According to DFT-r2SCAN, tetragonal AgAlGe2As4 (I-4) has a magnetic moment of 0.00 Bohr magnetons per atom. According to DFT-r2SCAN, cubic Mo3FePtN (P213) has a magnetic moment of 0.45 Bohr magnetons per atom. At the r2SCAN+rVV10 level, P2-type NaCoO2 shows a magnetic moment of 0.00 Bohr magnetons per atom. At the r2SCAN+rVV10 level, hexagonal CoNb3Te8 (P-6m2) shows a magnetic moment of 0.07 Bohr magnetons per atom. According to r2SCAN0, monoclinic Al9Si2O16(BO3) (Cm) has a magnetic moment of 0.00 Bohr magnetons per atom. At the DFT-r2SCAN level, Na6Ag6ClF23 (Cm) shows a magnetic moment of 0.00 Bohr magnetons per atom. At the r2SCAN+U level, orthorhombic CoRh2TeO8 (Cmmm) shows a magnetic moment of 0.00 Bohr magnetons per atom. According to DFT-r2SCAN, trigonal Zr8O2N7 (P3m1) has a magnetic moment of 0.00 Bohr magnetons per atom. According to DFT-r2SCAN, cubic W6Mn6C (Fd-3m) has a magnetic moment of 0.00 Bohr magnetons per atom. According to DFT-r2SCAN, cubic Cu3Pt4O12 (Im-3) has a magnetic moment of 0.00 Bohr magnetons per atom. According to r2SCAN+rVV10, trigonal YBi4Te7 (P-3m1) has a magnetic moment of 0.00 Bohr magnetons per atom. According to DFT-r2SCAN, FeCo3Cd4 (P4/mmm) has a magnetic moment of 0.95 Bohr magnetons per atom. According to PBE0, MnGeP2 chalcopyrite (remark: in its own antiferromagnetic order) has a magnetic moment of 0.00 Bohr magnetons per atom. According to AM05, cubic TaZrMn4 (F-43m) (using the HfZrMn4 cell parameters) has a magnetic moment of 0.52 Bohr magnetons per atom. According to DFT-HSE06, orthorhombic ScInN2 (Pmc21) has a magnetic moment of 0.00 Bohr magnetons per atom. At the DFT-r2SCAN level, orthorhombic Ba4CoS5 (Pnma) shows a magnetic moment of 0.00 Bohr magnetons per atom. According to DFT-r2SCAN, TlBa2F8 (Imm2) has a magnetic moment of 0.09 Bohr magnetons per atom. At the vdW-DF-cx level, CeSi (Pnma) shows a magnetic moment of 0.36 Bohr magnetons per atom. Experimentally, it has a saturation moment per atom of 0.875 μB (orthorhombic FeB-type, single crystal). At the DFT-r2SCAN level, rhombohedral Sm6MoO12 (R-3) (remark: 4f moments left out) shows a magnetic moment of 0.00 Bohr magnetons per atom. At the DFT (LDA) level, cubic Ni4N (Pm-3m) shows a magnetic moment of 0.22 Bohr magnetons per atom. According to DFT-PBEsol, Na2Cu2CrTe4 (C2/m) has a magnetic moment of 0.31 Bohr magnetons per atom. At the r2SCAN+U level, Ba2UNbO6 (C2/m) shows a magnetic moment of 0.30 Bohr magnetons per atom. According to DFT-r2SCAN, cubic Ba2MgIrO6 (Fm-3m) has a magnetic moment of 0.00 Bohr magnetons per atom. At the DFT-r2SCAN level, tetragonal Sr2AgInP2H2 (P-4m2) shows a magnetic moment of 0.00 Bohr magnetons per atom. At the DFT-r2SCAN level, Fe2Rh9Ir (P4/mmm) shows a magnetic moment of 0.00 Bohr magnetons per atom. At the r2SCAN+rVV10 level, orthorhombic CoPt (Pmma) (remark: not the ground state) shows a magnetic moment of 0.00 Bohr magnetons per atom. In the lab, CoPt (tetragonal, P4/mmm) shows a saturation moment per atom of 1.18 μB (low temperature). At the DFT (LDA) level, cubic NiIr3 (Pm-3m) (remark: doubtful) shows a magnetic moment of 0.29 Bohr magnetons per atom. At the DFT-r2SCAN level, orthorhombic Sc2S (Pnma) shows a magnetic moment of 0.14 Bohr magnetons per atom. At the DFT-r2SCAN level, NaAm3Ti2Sb2O14 (C2/m) shows a magnetic moment of 0.82 Bohr magnetons per atom. According to revTPSS, rhombohedral MnPb3S2Te2 (R-3m) has a magnetic moment of 0.62 Bohr magnetons per atom. At the DFT-r2SCAN level, a film, in (010) orientation, of Ba3IrO6 (thickness: approx. 12 Å, indexing: ordered cell) (remark: not the ground state) shows a magnetic moment of 0.30 Bohr magnetons per atom. At the DFT-r2SCAN level, NiCo4VS8 (R3m) shows a magnetic moment of 0.00 Bohr magnetons per atom.